1. Al3Pt2Nb in P4/mmm: PET-OMAD-S (machine-learned potential) elastic constant C44 88.83 GPa, Poisson's ratio (Hill average) 0.354, longitudinal speed of sound in a polycrystal 4.846 km/s, transverse speed of sound in a polycrystal 2.304 km/s, elastic Debye temperature 313.1 K
2. La3RhAg in Cmcm: r²SCAN plasma frequency 2.67 eV, rms Fermi velocity 2.61 ×10⁵ m/s, resistivity times mean free path 19.9 ×10⁻¹⁶ Ω m², lowest plasma frequency 2.14 eV, highest plasma frequency 3.02 eV, resistivity times mean free path along best axis 17.0 ×10⁻¹⁶ Ω m²
3. C7H8ClNO3S in Cc: r2SCAN + spin-orbit coupling r2SCAN gap with the coupling 4.25 eV
4. Sn2CaBaO6 in Pmn2_1: r²SCAN energy above hull 46 meV/atom, cohesive energy 5.20 eV/atom, density 6.35 g/cm³, formation energy with spin-orbit coupling -2.431 eV/atom
5. TaCsOBr2Cl2 in C2: r2SCAN+D3(BJ)-ATM mean electronic relative permittivity 3.620, long-wavelength refractive index (mean over directions) 1.903
6. In5Pt3Mg in C2/c: r²SCAN field gradient's asymmetry (Mg) 0.98, quadrupole coupling size (Mg) 0.662 MHz, highest NQR line (Mg) 0.176 MHz
7. Cs3VO8C in Cm: r²SCAN shear modulus 9.1 GPa, Young's modulus 24.5 GPa, Poisson ratio 0.34, density 3.97 g/cm³, hydrostatic bulk modulus 25.4 GPa, universal anisotropy index 0.55
8. AlRhFeTi in F-43m: r²SCAN vibrational free energy (50 K) 47 meV/atom, vibrational free energy (100 K) 46 meV/atom, vibrational free energy (200 K) 36 meV/atom, vibrational free energy (298 K) 17 meV/atom, vibrational free energy (600 K) -81 meV/atom, vibrational free energy (1000 K) -271 meV/atom
9. Pnma LaYO3(100) on Fddd Ag2SeO4(011): r2SCAN+rVV10 with HSE06 band edges valence offset (film less substrate) 0.38 eV, conduction offset (film less substrate) 4.70 eV
10. Li3GdSb2 in P-3m1: PBEsol density of states within about 0.2 eV of the Fermi level 0.489 states/eV per atom, spin polarisation near the Fermi level -81.99 %, largest spin moment on one atom 6.777 μB
11. brownmillerite-type Fe2Sr2O5 in Ima2: r2SCAN+U rms displacement at 298 K (O, a) 0.088 Å, rms displacement at 298 K (O, b) 0.088 Å, rms displacement at 298 K (O, c) 0.092 Å
12. luzonite-type In3GaAs4 in P-43m, As on Ga's site: r2SCAN+rVV10 with HSE06 band edges transition level above valence band (+2/+1) 0.21 eV, transition level below conduction band (+2/+1) 0.37 eV, transition level above valence band (+1/0) 0.55 eV, transition level below conduction band (+1/0) 0.03 eV
13. B2 CoGa in Pm-3m, (100) surface, ending in half a plane of Ga over Co: r²SCAN tensile surface stress averaged over directions 2.0 N/m
14. Ga3Sr3N5 in P-1, electron carriers: r2SCAN + spin-orbit coupling Seebeck coefficient at 300 K (doping 1e+18 per cm³) -307 μV/K, Seebeck coefficient at 300 K (doping 1e+19 per cm³) -131 μV/K, Seebeck coefficient at 300 K (doping 1e+20 per cm³) -35 μV/K
15. NiLaF5 in C2/c: r2SCAN+U rms displacement along one axis at 0 K (La) 0.034 Å, rms displacement along one axis at 0 K (Ni) 0.041 Å, rms displacement along one axis at 0 K (F) 0.073 Å
16. AuAgPd4 in Cmmm: r²SCAN reflectance (450 nm) 56 %, reflectance (550 nm) 63 %, reflectance (633 nm) 66 %, reflectance (650 nm) 67 %
17. CsNa(ClO4)2 in R-3m: r²SCAN nearest neighbours (Cl–O) 1.44 Å, nearest neighbours (Na–O) 2.51 Å, nearest neighbours (Cs–O) 3.22 Å
18. Li2Ga2S3Se in C2, +6.75% shear strain between [001] and [010]: r²SCAN mean distance to the nearest neighbour 2.327 Å, shortest distance from Se to its first shell of neighbours 2.389 Å, longest distance from Se to its first shell of neighbours 2.566 Å
19. AuAg4F in P4/mmm: r²SCAN colour CIELAB (L*) 87, colour CIELAB (a*) 3, colour CIELAB (b*) 26, colour CIELAB (C*) 26
20. Al7P4Sb3 in R3: PBEsol elastic constant C44 32.95 GPa, Poisson's ratio (Hill average) 0.275, Vickers hardness (empirical estimate) 5.603 GPa, longitudinal speed of sound in a polycrystal 5.950 km/s, transverse speed of sound in a polycrystal 3.315 km/s, elastic Debye temperature 381.9 K
21. Al4Sr3P2 in P-4m2, no spin: r²SCAN density 3.13 g/cm³, cohesive energy 3.65 eV/atom, states at Fermi level 0.135 per eV per atom
22. L21 Zn2AuAg: PBEsol + spin-orbit coupling superconducting gap 0.044 meV, London penetration depth 27 nm, coherence length 4500 nm, Sommerfeld coefficient with phonon enhancement 3.3 mJ/(K² mol of formula units), states of both spins at Fermi level 0.24 per eV per atom, plasma energy 9.0 eV
23. Rh3La2Ca2 in R-3m: r²SCAN shear modulus 16.3 GPa, Young's modulus 45.0 GPa, Poisson ratio 0.38, density 6.50 g/cm³, hydrostatic bulk modulus 59.7 GPa, universal anisotropy index 4.5
24. olivine-type GaYCaO4: r²SCAN electron mass (along b) 0.44 m_e, electron mass (along a) 0.47 m_e, electron mass (along c) 0.48 m_e
25. IrNb6Si in F4_132, (110) surface: r²SCAN surface energy 2.64 J/m2
26. Sc4NiPd2Zn in R-3m: MACE-MPA-0 (machine-learned potential) lowest optical phonon at the zone centre (negative if imaginary) 55.73 cm⁻¹
27. WNb2 in I4/mmm: HSE06 formation energy -0.03 eV/atom
28. BaS3O9 in P21, electrons: HSE06 + spin-orbit coupling (remark: The electrons are so heavy that they may hop rather than move in bands, which the calculation assumes) Seebeck coefficient at 600 K (doping 1e+18 per cm³) -764 μV/K, Seebeck coefficient at 600 K (doping 1e+19 per cm³) -566 μV/K, Seebeck coefficient at 600 K (doping 1e+20 per cm³) -367 μV/K, Seebeck coefficient at 600 K (doping 1e+21 per cm³) -162 μV/K
29. ZrMo2O8 in C2/m, Nb on Zr's site: HSE06 zero phonon line (hole capture at charge 0) 3.74 eV, relaxation energy (hole capture at charge 0) 0.53 eV, mean phonon energy (hole capture at charge 0) 112 meV, lower bound on the Huang Rhys factor (hole capture at charge 0) 4.7, classical barrier to nonradiative capture (hole capture at charge 0) 4.88 eV, emission peak if radiative (hole capture at charge 0) 3.21 eV
30. Bi2OS2 in P4/nmm, +3% biaxial strain in the (110) plane: rSCAN calculated smallest direct gap 1.061 eV [measured: Bi2OS2 (P4/nmm): optical gap = 0.99 eV (from a Tauc plot that assumes a direct transition, at an unstated temperature, by diffuse reflectance, on a powder)]
31. Al2KSbO6 in C2/m: r²SCAN magnetic moment 0.00 μB/atom
32. monoclinic ZrO2 in P21/c, vacancy of O next to interstitial H: HSE06 (remark: the atom fills the vacancy) binding energy (positive if they attract) (Fermi level at mid-gap) 0.19 eV, binding energy (positive if they attract) (between neutral defects) 2.81 eV